DFT results

r²SCAN run on Li2ScO2F in P-3m1 finished: volume = 9.6 Å³ per atom
r²SCAN run on defect chalcopyrite HgAl2S4 finished: volume = 22.8 Å³ per atom [observed: volume 22.07 Å³/atom (diffraction)]
r2SCANh run on LiTiOF3 in Pc finished: volume = 10.5 Å³ per atom
HSE06 run on Cd3Al2Se6 in R3 finished: volume = 27.9 Å³ per atom